According to r2SCAN, from the elastic constants, SrY2O4 (Pnma) has a vL (polycrystal) of 6.31 km s⁻¹, a transverse elastic wave velocity vt of the polycrystalline material of 3.58 km s⁻¹ and a ΘD (elastic) of 482 K. Experiment gives it a longitudinal speed of sound of 6.175 km/s (polycrystal, 99% dense, ultrasonic pulse-echo), a transverse speed of sound of 3.479 km/s (polycrystal, 99% dense, ultrasonic pulse-echo) and a Debye temperature of 471 K (ceramic, from elastic constants, ultrasonic pulse-echo).
At the r2SCAN level, MoNiP (P-62m, No. 189) shows a total magnetic moment per atom of 0.00 Bohr magnetons per atom.
At the PBE level, orthorhombic GeS (Pnma) shows a ΔEf of -0.26 eV atom⁻¹. As measured, GeS (Pnma) has a formation enthalpy of -17 kcal/mol (298 K).
According to HSE06, a (010) film of NbMo4 (about 9 Å thick ({110} on the underlying cubic axes), with Re for the outermost Mo) has a density of states N(E) averaged over approximately EF ± 0.2 eV of 0.637 states/eV per atom.
At the r2SCAN+rVV10 level, amorphous 25.8La2O3·50.3SiO2·23.9ZrO2 (remark: a learned potential made the glass; this method failed its lab check; its conductivities tend to be low) shows a 100 K thermal conductivity by the Allen-Feldman (AF) method of 0.365 W/m-K, a 150 K thermal conductivity by the Allen-Feldman (AF) method of 0.483 W/m-K, a 200 K thermal conductivity by the Allen-Feldman (AF) method of 0.562 W/m-K, a 250 K thermal conductivity by the Allen-Feldman (AF) method of 0.617 W/m-K, a 400 K thermal conductivity by the Allen-Feldman (AF) method of 0.709 W/m-K and a 500 K thermal conductivity by the Allen-Feldman (AF) method of 0.740 W/m-K.
According to vdW-DF-cx, Ba2Cd2Au4ZnAg (C222, No. 21) (remark: doubtful) has an energy of mixing ΔE_mix (reference states: BaCdAu2Ag and BaCdAu2Zn, both in space group I-4m2) of -11.43 meV/atom.
At the r2SCAN+rVV10 level, CuSbS3 (R-3) (remark: may be too low, without LO-TO splitting) shows an upper limit of the phonon spectrum of 343 cm^-1.
At the r2SCAN with HSE06 band edges level, a N-on-Te substitution in Nb3Sb2Te5 (I-43m, No. 217) (site 12d at 0.25 0.5 0, in the growth that favours it most) (remark: further charges may be stable) shows an E_form at the VBM (q = +2) of 5.08 eV, an E_form at the VBM (q = 0) of 4.44 eV and an E_form at the VBM (q = -1) of 5.24 eV.
At the MS0 level, Pb2Si (P3m1) shows a cell volume per atom of 33.3 Å³ per atom.
At the r2SCAN + SOC level, TaFeCoPt (Pmmm) shows a Ta orbital moment for magnetization along the b axis of -0.034 μ_B, a Fe orbital moment for magnetization along the b axis of 0.070 μ_B and a Ta orbital magnetic moment (spin quantization axis along a) of -0.040 μ_B.
According to r2SCAN+U, BiCrGeO6 (P42nm, No. 102) has a magnitude of e²qQ/h at the Cr site of 3.58 MHz, a highest-frequency Cr NQR line of 1.79 MHz, an EFG tensor eigenvalue Vzz for Ge of -2.98 ×10²¹ V/m², a quadrupole asymmetry parameter for germanium of 0.32, a magnitude of e²qQ/h at the Ge site of 14.1 MHz and a highest-frequency Ge NQR line of 2.34 MHz.
At the r2SCAN+rVV10 with HSE06 band edges level, P21 Te2O5(001) on P42/mnm MgF2(101) shows a VBO (Te2O5 relative to MgF2) of 2.39 eV and a CBO (Te2O5 relative to MgF2) of -3.91 eV.
At the r2SCAN+rVV10 level, amorphous 26.4Ta2O5·24Nb2O5·40TiO2·9.6Ga2O3 (remark: a learned potential made the glass) shows a harmonic vibrational heat capacity per unit mass at 500 K of 0.494 kJ/(kg K) and a harmonic vibrational heat capacity per unit mass at 600 K of 0.513 kJ/(kg K).
At the HSE06 level, the La vacancy in La6MoO12 (R-3, No. 148) shows a triple donor level (3+/2+) above Ev of 0.90 eV, a triple donor level (3+/2+) below Ec of 2.83 eV, a transition level (0/3−) above Ev of 1.62 eV and a transition level (0/3−) below Ec of 2.11 eV.
According to LC-ωPBE, Rb2CuVS4 (Fddd) (on the r2SCAN+rVV10 structure) has a calculated smallest direct gap of 7.38 eV.
According to r2SCAN, Sn2(SO4)3 (P-1, No. 2) has an αe of 9.04, a hole–LO-phonon Fröhlich coupling αh of 11.0 and an effective LO phonon energy ħω_LO of 34 meV.
According to r2SCAN, InGa2AlO6 (C2/c, No. 15) has a vibrational Helmholtz free energy at 50 K of 74 meV/atom, a vibrational Helmholtz free energy at 100 K of 73 meV/atom, a vibrational Helmholtz free energy at 200 K of 66 meV/atom, a vibrational Helmholtz free energy at 298 K of 52 meV/atom, a vibrational Helmholtz free energy at 600 K of -24 meV/atom and a vibrational Helmholtz free energy at 1000 K of -181 meV/atom.
At the r2SCAN + SOC level, conduction electrons in ZnTi(SO4)3 (R3c, No. 161) (remark: The electrons are so heavy that they may hop rather than move in bands, which the calculation assumes) shows a S (300 K, doping 1e+18 cm⁻³) of -731 uV/K, a S (300 K, doping 1e+19 cm⁻³) of -533 uV/K, a S (300 K, doping 1e+20 cm⁻³) of -334 uV/K and a S (300 K, doping 1e+21 cm⁻³) of -135 uV/K.
According to PBEsol, Au2AgNiIn2 (C2) (+3% biaxial strain in the (010) plane, other dimensions held) has a lowest Γ-point phonon frequency excluding acoustic modes (imaginary reported as negative) of 33.67 cm^-1.
According to r2SCAN, MnCoAl5 (Cmcm, No. 63) has a ΔEf of -0.31 eV atom⁻¹.
At the r2SCAN level, CaCo12B6 (R-3m, No. 166) shows a number of 3d electrons per cobalt atom in filled states of 7.8, a Co 3d-band center vs. EF (occupied states) of -2.29 eV, a number of 2p electrons per boron atom in filled states of 2.7 and a B 2p-band center vs. EF (occupied states) of -4.32 eV.
According to r2SCAN+rVV10, SrTiO3(100) (Pm-3m) with a Mg(0001) (P63/mmc) overlayer (remark: this method failed a lab check: work of separation) has an ideal work of separation of 1.18 J/m^2.
According to r2SCAN, LaPd2ZnGa (I-4m2, No. 119) has a NN Pd–Ga separation of 2.53 Å, a NN Pd–Zn separation of 2.53 Å and a NN La–Pd separation of 3.30 Å.
According to r2SCAN, YAgSnS3 (Pnma) has an E_above_hull of 49 meV/atom, a cohesive energy Ec of 4.35 eV atom⁻¹, a D_calc of 4.73 g/cm^3 and a DFT+SOC formation energy of -1.156 eV atom⁻¹.